{"compound": "Li-Ca-Bi compound LiCaBi", "space_group": "#62", "method": "G0W0 with spin-orbit coupling", "computed E_g [eV]": 1.02}
{"compound": "potassium sodium neptunium selenide (K₂NaNpSe₄)", "space_group": "#10", "method": "r²SCAN+rVV10", "minimum neptunium–selenium bond distance d_min [angstrom]": 2.66, "minimum sodium–selenium bond distance d_min [angstrom]": 2.96, "minimum potassium–selenium bond distance d_min [angstrom]": 3.18}
{"compound": "In₄Sb₃Bi", "space_group": "#38", "method": "DFT (r2SCAN)", "lowest Γ-point phonon frequency excluding acoustic modes (imaginary reported as negative) [cm⁻¹]": 26.25}
{"compound": "Rb2PtSeS", "space_group": "Imm2", "method": "r²SCAN+rVV10", "C44 [GPa]": 16.2, "C55 [GPa]": 29.0, "C66 [GPa]": 8.7}
{"compound": "Cs₃Pb₂C₃O₉I", "space_group": "#12", "method": "r²SCAN shifted to the HSE06 gap + SOC", "long-wavelength refractive index": 1.78, "ion-clamped dielectric constant": 3.17, "index of refraction at 589 nm": 1.83, "zero-frequency electronic birefringence Δn(0)": 0.087, "birefringence (λ = 589 nm)": 0.119, "constringence": 22}
{"compound": "strontium gallium oxide (Sr₃Ga₂O₆)", "space_group": "#139", "system": "Sr antisite on the Ga site, at the defect's most favorable μ limit", "method": "r²SCAN with HSE06 band edges", "formation energy (E_F = E_g/2) [eV]": 2.17}
{"compound": "wolframite-type GaTaO4", "space_group": "P2/c", "system": "Pd substituting for Ta, 1 in 4", "method": "HLE17", "M_tot per cell [μ_B]": 0.994, "maximum spin magnetic moment on a single atom [μ_B]": 0.310}
{"compound": "1T-NbSe2", "space_group": "P-3m1", "method": "r²SCAN+rVV10", "remark": "has imaginary modes", "lowest phonon frequency ω_min (imaginary shown as negative) [cm⁻¹]": -24, "ω_max [cm⁻¹]": 313}
{"compound": "ScAlN₂(010) [wurtzite (10-10)] with an Y₃Al₅O₁₂(110) overlayer", "method": "r²SCAN+rVV10", "interface separation energy [J/m2]": 2.45, "shortest interatomic distance across the interface [angstrom]": 1.89, "interface dipole Δ [eV]": 1.26}
{"compound": "Cu3V4S8", "space_group": "Cm", "method": "DFT (r2SCAN)", "remark": "has imaginary modes; without LO-TO splitting", "ω_max(Γ) [cm⁻¹]": 396}
{"compound": "Co-Ni-Pt compound CoNi₃Pt₂", "space_group": "#12", "method": "DFT (r2SCAN)", "modulus of rigidity [GPa]": 98, "modulus of elasticity [GPa]": 256}
{"compound": "MgSb₄Te₇", "space_group": "#164", "method": "r²SCAN + SOC", "remark": "The undoped crystal's own electrons and holes change the coefficient by 10 μV/K or more up to 10¹⁸ per cm³ at 300 K, up to 10¹⁹ at 600 K and up to 10²⁰ at 900 K, and the second set's often at heavier doping and lower temperature too. Those values, of which some even have their sign reversed, hang on the gap, and on giving electrons and holes the same relaxation time. r2SCAN can close a real gap. HSE06 gives these bands a gap of 0.12 eV", "Seebeck coefficient S_a of the undoped material at 300 K [uV/K]": -34}
{"compound": "orthorhombic SiAs₂", "system": "Te-for-As substitution, Wyckoff site 4h, x = 0.1, y = 0.61, z = 0.5", "method": "r²SCAN+rVV10 with HSE06 band edges", "remark": "further charges may be stable", "unpaired electron count at charge +1": 0.00, "unpaired electron count at charge 0": 1}
{"compound": "lead sulfide (PbS)", "space_group": "#126", "method": "optB86b-vdW", "computed E_g [eV]": 1.08, "observed": "PbS (Fm-3m): band gap = 0.41 eV (powder, diffuse reflectance)"}
{"compound": "strontium gadolinium silver sulfide (SrGdAgS₃)", "space_group": "#12", "method": "DFT (r2SCAN)", "zz component of the Ag electric-field-gradient tensor in its principal axis system [×10²¹ V/m²]": -6.51, "electric field gradient asymmetry η at the silver nucleus": 0.06, "zz component of the Sr electric-field-gradient tensor in its principal axis system [×10²¹ V/m²]": 2.55, "electric field gradient asymmetry η at the strontium nucleus": 0.13, "absolute value of eQV_zz/h at the strontium nucleus [MHz]": 18.8, "frequency of the uppermost Sr NQR line [MHz]": 3.13}
{"compound": "Y₄GePTe₂", "space_group": "#10", "method": "DFT (r2SCAN)", "average bond length from Y to its 6 closest atoms [angstrom]": 3.000}
{"compound": "Sc4Fe3Al16", "space_group": "P4/mmm", "method": "DFT (r2SCAN)", "net spin moment [Bohr magnetons per atom]": 0.00}
{"compound": "TiP₃N₆", "space_group": "#5", "method": "r²SCAN+rVV10", "volume per atom [Å³ per atom]": 10.8}
{"compound": "YAlSi", "system": "(110) film, about 7 Å thick (on the ordered crystal's own axes), with In for the outermost Al", "method": "DFT (PBEsol)", "electron work function [eV]": 4.01}
{"compound": "sodium nickel manganese oxide (Na₂NiMn₂O₆)", "space_group": "#12", "method": "r²SCAN+U", "net spin moment [Bohr magnetons per atom]": 0.36}
{"compound": "Sc₅SiTe₅", "space_group": "#12", "method": "r²SCAN+rVV10", "worst-axis resistivity scaling figure of merit ρ_0 × λ [×10⁻¹⁶ Ω m²]": 44.6}
{"compound": "TaV2Mn", "space_group": "Immm", "method": "TM", "computed E_g [eV]": 0.00}
{"compound": "EuPu2H8", "space_group": "Immm", "method": "DFT (r2SCAN)", "magnitude of the spin contribution to the europium magnetic moment in the presence of SOC [μ_B]": 6.48, "magnitude of the spin contribution to the plutonium magnetic moment in the presence of SOC [μ_B]": 4.13, "total spin moment (SOC included) [μB per formula unit]": 16.66}
{"compound": "lanthanum lead carbide (La₃PbC)", "space_group": "#166", "system": "Al-for-Pb substitution, sublattice concentration 1/7", "method": "DFT (r2SCAN)", "average DOS within approximately ±0.4 eV of the Fermi level [states/eV per atom]": 0.498}